We ran GW (G0W0 from r²SCAN) on potassium dawsonite (KAl(CO₃)(OH)₂) and found that its calculated least direct gap is 8.94 eV, its quasiparticle weight at valence top is 0.81 and its quasiparticle weight at conduction bottom is 0.88.
We ran HSE06 on CdBa₂Te₂F₂ [P-4m2] and found that its calculated least direct gap is 2.61 eV, its calculated band gap with spin-orbit coupling is 2.34 eV and its calculated least direct gap with spin-orbit coupling is 2.34 eV.
We ran HSE06 on BaAg2SiTe2S2 [C2] and found that its calculated least direct gap is 1.52 eV, its calculated band gap with spin-orbit coupling is 1.51 eV and its calculated least direct gap with spin-orbit coupling is 1.51 eV.
When AlGaZnO₄ [Imma] is calculated with GW (G0W0 from r²SCAN), the calculated least direct gap is 6.09 eV, the quasiparticle weight at valence top is 0.80, the quasiparticle weight at conduction bottom is 0.85, the calculated band gap with spin-orbit coupling is 5.96 eV and the calculated least direct gap with spin-orbit coupling is 6.09 eV.
We ran HSE06 on K₂TeF₆ [P31c] and found that its calculated least direct gap is 6.03 eV, its calculated band gap with spin-orbit coupling is 5.89 eV and its calculated least direct gap with spin-orbit coupling is 5.92 eV.
We ran HSE06 on Ba₂SiTe₄ [P2₁/m] and found that its calculated least direct gap is 1.83 eV and its calculated band gap with spin-orbit coupling is 1.60 eV.
We ran HSE06 on Ca₆AsP₂Br₃ [C2/m] and found that its calculated least direct gap is 2.53 eV and its calculated band gap with spin-orbit coupling is 2.20 eV.
We ran GW (G0W0 from r²SCAN) on Sr2MgWO6 [I4/m] and found that its calculated least direct gap is 5.08 eV, its quasiparticle weight at valence top is 0.76, its quasiparticle weight at conduction bottom is 0.80, its calculated band gap with spin-orbit coupling is 5.04 eV and its calculated least direct gap with spin-orbit coupling is 5.06 eV. In the lab, it shows an optical gap of 3.6 eV (onset of absorption, approximate) and an optical gap of 3.6 eV (at room temperature, from the onset of optical absorption).
We ran HSE06 on Sr2YPaO6 [P21/c] and found that its calculated least direct gap is 5.58 eV.
When Sn₂SCl₂ [P2₁/m] is calculated with HSE06, the calculated least direct gap is 2.32 eV, the calculated band gap with spin-orbit coupling is 2.05 eV and the calculated least direct gap with spin-orbit coupling is 2.29 eV.
We ran HSE06 on AgZn2AuO4 [C2/m] and found that its calculated least direct gap is 2.76 eV, its density is 7.67 g/cm³ and its energy above competing phases is 63 meV/atom.
We ran GW (G0W0 from r²SCAN) on Cd₃MgTe₄ [P-43m] and found that its calculated least direct gap is 2.32 eV, its quasiparticle weight at valence top is 0.78, its quasiparticle weight at conduction bottom is 0.80, its calculated band gap with spin-orbit coupling is 2.07 eV and its calculated least direct gap with spin-orbit coupling is 2.07 eV.
We ran HSE06 on AlGeSe₃ [P-31m] and found that its calculated least direct gap is 2.52 eV and its calculated band gap with spin-orbit coupling is 2.07 eV.
When C₇H₁₇NaO₁₀ [P2₁] is calculated with HSE06, the calculated least direct gap is 6.53 eV and the calculated band gap with spin-orbit coupling is 6.53 eV.
When luzonite-type Ga₃InP₄ is calculated with HSE06, the calculated least direct gap is 2.05 eV and the calculated band gap with spin-orbit coupling is 2.02 eV.
We ran GW (G0W0 from r²SCAN) on FeTiO3 [P1] and found that its calculated least direct gap is 1.14 eV, its calculated band gap with spin-orbit coupling is 1.06 eV, its quasiparticle weight at valence top is 0.55 and its quasiparticle weight at conduction bottom is 0.64.